Simulation summary

HSE06 + SOC gives AuTeI (P21/c) an intrinsic carrier density at 600 K of 3.4e+15 cm^-3 and an intrinsic carrier density at 900 K of 3e+17 cm^-3.
r²SCAN+rVV10 with HSE06 band edges predicts that R-3c LaCuO3(01-12) on F-43m VFeSb(110) (remark: this method failed a lab check: a barrier's change between two metals on one substrate) has a barrier height ΦBn of 0.676 eV and a barrier height ΦBp of 0.768 eV.
PBEsol+DMFT at 600 K with a fixed double counting gives Nb4CrC4 (I4/m, No. 87) (double counting: fixed, bands: pbesol, kelvin: 600) a relative DMFT spectral weight of the magnetic ions at the poorer gap edge (taken as 0 for no gap or a gap set by a wide band) of 0.00 %.
DFT-r2SCAN gives Y6CSe3S2 (C2/m, No. 12) a volume per atom of 21.8 Å³ per atom.
DFT-r2SCAN gives Ca2BiSb2 (Immm, No. 71) (+2.4% (100) biaxial strain, out-of-plane dimension fixed) a near-Fermi-level density of states (DOS, window half-width ≈ 0.2 eV) of 0.430 states/eV per atom, an elastic strain energy of 10.26 meV per atom and an average in-plane stress (tensile positive) of 2.103 GPa.
DFT-r2SCAN predicts that Sc2HfSe4 (C2/m, No. 12) has a spectral position of the reflectivity minimum of 580 nm and a reflectance at the dip of 16 %.
r²SCAN shifted to the HSE06 gap + SOC predicts that PbSO3 (P21/m) has a refractive index for 589 nm light polarised parallel to the b-axis of 2.12, a na(589 nm) of 2.14 and a refractive index at 589 nm normal to the ab plane of 2.18. Experimentally, PbSO3 (P21/m) has a refractive index of 2.052 (at 589 nm, immersion liquids).
SevenNet-0+D3(BJ) (machine-learned potential) gives a nanosheet of Sb4STe5 (Cm, No. 8) (number of layers: 2) an energy of cleavage of 0.42 J/m^2.